Simulation summary

We ran r²SCAN+rVV10 on Ba2HfSe4 (P21/m) and found that its elastic constant (C46) is -5.3 GPa. We ran DFT-PBEsol on H8NC3Cl (P21/c) (-1.2% uniaxial strain along [010]) and found that its volume is 9 Å³ per atom. When unstrained H8NC3Cl (P21/c) is measured, the volume is 9.42 Å³/atom (296 K, diffraction). We ran r²SCAN+rVV10 on C6H14O5 (P21) and found that its electron density of states mass is 3.7 m_e, its effective density of conduction states at 300 K is 1.8e+20 per cm³, its distance to the next conduction band is 0.23 eV, its hole mass is 11 m_e, its hole density of states mass is 10 m_e and its effective density of valence states at 300 K is 8.4e+20 per cm³. We ran DFT-r2SCAN on gallium neptunium oxide (GaNpO) (Pmmn) and found that its net moment is 1.4 μB per atom. We ran DFT-HSE06 on antiperovskite SnCa3O (Pm-3m) (+1.5% biaxial strain in the (110) plane) and found that its computed smallest direct gap is 0.426 eV, its energy relative to the unstrained cell is 3.998 meV/atom and its mean in-plane stress, positive in tension is 2.031 GPa. We ran DFT-r2SCAN on lithium zinc palladium fluoride (Li2ZnPdF8) (Cmmm) and found that its hole mass (along a) is 1.2 m_e, its hole mass (along c) is 3.3 m_e and its hole mass (along b) is 26 m_e. When an In atom occupying a Zn lattice site (In_Zn) in spinel Rh2ZnO4 (in the growth that favours it most) is calculated with r²SCAN with HSE06 band edges (remark: further charges may be stable), the formation energy with Fermi level in mid gap is 0.99 eV. We ran DFT-PBEsol on AlV2C MAX phase (+1.5% biaxial strain in the (10-10) plane) and found that its volume is 12 Å³ per atom. We ran r²SCAN with HSE06 band edges on a Dy atom occupying a Ca lattice site (Dy_Ca) in Ca4P6O19 (P-1) (site 2i at 0.1 0.65 0.33) (remark: 4f levels left out) and found that its transition level above valence band (+1/-1) is 4.38 eV and its transition level below conduction band (+1/-1) is 3.05 eV. When C11H15ClN2O2 (P2_1/m) is calculated with r²SCAN+rVV10 shifted to the HSE06 gap, the refractive index at long wavelengths is 1.82, the electronic permittivity is 3.32, the refractive index at 589 nm is 1.95, the birefringence at long wavelengths is 0.410, the birefringence at 589 nm is 0.615 and the onset of direct absorption at 1 per μm is 2.60 eV. We ran DFT-r2SCAN on intermetallic Y2Ir2Ga (Immm) and found that its bulk modulus is 133 GPa. We ran DFT-r2SCAN on intermetallic Zr2V3Pt (P6_3/mmc) (remark: metallic, and in good metals electrons carry most of the heat) and found that its bulk over shear modulus is 2.24, its longitudinal sound speed is 5.33 km/s, its transverse sound speed is 2.82 km/s, its mean sound speed is 3.15 km/s, its Debye temperature is 367 K and its minimum lattice thermal conductivity is 0.94 W/(m K). We ran DFT-PBEsol on intermetallic MoAl4(001) (I4/m) (10.5 Å film) and found that its work function is 4.4 eV. We ran r²SCAN+rVV10 on C26H22N6 (P-1) and found that its mean Bader charge (C) is 0.17 e, its mean Bader charge (H) is 0.06 e and its mean Bader charge (N) is -0.96 e. When Ba2UO10P2 (P-1) (at 300 K) is calculated with DFT-r2SCAN, the lattice thermal conductivity within one 100 nm grain (a) is 0.99 W/(m K), the lattice thermal conductivity within one 100 nm grain (b) is 0.88 W/(m K) and the lattice thermal conductivity within one 100 nm grain (c) is 0.89 W/(m K). We ran DFT-HSE06 on Sr4Ti3IrO12 (P4/m) and found that its sizes of the largest moments within atomic spheres (Ir) is 0.46 μB.